Simulation summary

copper (Cu) | PBEsol (remark: doubtful) | C$_P$(T = 300 K) 24.17 J/(mol K) | entropy S at T = 298.15 K 30.97 J/(mol K); vs measured: heat capacity = 24.2 J/(mol K) (fcc, 298 K), standard entropy = 33.15 J/(mol K) (298.15 K)
IMg$_2$P (#166) | PBEsol | C$_P$(T = 300 K) 95.84 J/(mol K) | entropy S at T = 298.15 K 137.68 J/(mol K) | long-wavelength index of refraction (isotropic average) 2.749
CuInTe2 (I-42d) | PBEsol | C$_P$(T = 300 K) 97.28 J/(mol K) | entropy S at T = 298.15 K 173.40 J/(mol K); vs measured: standard entropy = 180.8 J/(mol K) (298 K, integrated from measured Cp, low-temperature calorimetry)
SnGe (F-43m) | PET-OMAD-S (machine-learned potential) | C$_P$(T = 300 K) 47.70 J/(mol K) | entropy S at T = 298.15 K 79.34 J/(mol K)
diamond cubic tin (Sn) | PBEsol | C$_P$(T = 300 K) 24.24 J/(mol K) | entropy S at T = 298.15 K 44.21 J/(mol K); vs measured: heat capacity = 25.77 J/(mol K) (grey, 298.15 K), standard entropy = 44.14 J/(mol K) (grey, 298 K)
rock-salt rubidium bromide (RbBr) (#225), at 3 GPa | PBE | C$_P$(T = 300 K) 50.20 J/(mol K) | entropy S at T = 298.15 K 99.64 J/(mol K); vs measured: RbBr (Fm-3m) at ambient pressure: heat capacity = 53.03 J/(mol K) (298 K), standard entropy = 109.96 J/(mol K) (298 K)
germanium (Ge) | PBEsol | C$_P$(T = 300 K) 23.21 J/(mol K) | entropy S at T = 298.15 K 32.49 J/(mol K); vs measured: heat capacity = 22.5 J/(mol K) (diamond, 300 K), standard entropy = 31.1 J/(mol K) (298.15 K, evaluated compilation)
B2 ScRh (Pm-3m) | PBEsol | C$_P$(T = 300 K) 47.28 J/(mol K) | entropy S at T = 298.15 K 62.50 J/(mol K)
CsInSe$_2$ (#140) | PBEsol | C$_P$(T = 300 K) 100.04 J/(mol K) | entropy S at T = 298.15 K 184.76 J/(mol K) | long-wavelength index of refraction (isotropic average) 2.368
ordered Sn$_{0.375}$Ge$_{0.625}$ (#215) | PET-OMAD-S (machine-learned potential) | C$_P$(T = 300 K) 23.71 J/(mol K) | entropy S at T = 298.15 K 38.60 J/(mol K)